Computed values

Task: estimate the DFT (r2SCAN) result for Na3TiIr3S8 (R-3m).
Answer: computed E_g (direct) 0.41 eV and computed electronic band gap E_g with SOC included 0.40 eV

Q: What does hybrid DFT (HSE06) give for AgFe2Br6Cl2 (P-1)?
A: The computed E_g (direct) is 1.10 eV.

Measurements on BiOF (P4/nmm) find a band gap of 3.4 eV. Measurements on BiOF (matlockite (PbFCl) type, P4/nmm) find a band gap of 3.6 eV.
Q: What does hybrid DFT (HSE06) give for BiOF (bismuth oxyfluoride) (Pbcm)?
A: The computed E_g (direct) is 4.41 eV, the computed electronic band gap E_g with SOC included is 3.95 eV and the computed lowest direct bandgap including spin-orbit interaction is 3.95 eV.

Q: What does hybrid DFT (HSE06) give for GdScCl6 (C2)?
A: The computed E_g (direct) is 5.32 eV.

Task: estimate the hybrid DFT (HSE06) result for TiGe3O8 (C2).
Answer: computed E_g (direct) 5.91 eV, computed electronic band gap E_g with SOC included 5.91 eV, density 3.13 g/cm3 and energy above the lowest-energy combination of other phases 36 meV atom⁻¹

Task: estimate the hybrid DFT (HSE06) result for C18H18N2O6 (P-1).
Answer: computed E_g (direct) 4.03 eV and computed electronic band gap E_g with SOC included 4.03 eV

Task: estimate the hybrid DFT (HSE06) result for Cd2SbAs (P2_12_12_1).
Answer: computed E_g (direct) 0.65 eV

Task: estimate the hybrid DFT (HSE06) result for NaBaMnCl6 (C2).
Answer: computed E_g (direct) 1.94 eV

Q: What does hybrid DFT (HSE06) give for Cs3KCd2Cl8 (P-3m1)?
A: The computed E_g (direct) is 5.53 eV and the computed electronic band gap E_g with SOC included is 5.49 eV.

Q: What does hybrid DFT (HSE06) give for C12H16B2CaO6 (P-1)?
A: The computed E_g (direct) is 5.19 eV and the computed electronic band gap E_g with SOC included is 5.16 eV.

In experiments on LaCuOTe (P4/nmm), the band gap is 2.4 eV (powder, optical measurement).
Q: What does HSEsol give for LaCuOTe (lanthanum copper oxytelluride) (P4/nmm)?
A: The computed E_g (direct) is 2.14 eV.

Q: What does r2SCAN+U give for Fe21Ga7O40 (C2)?
A: The computed E_g (direct) is 0.70 eV.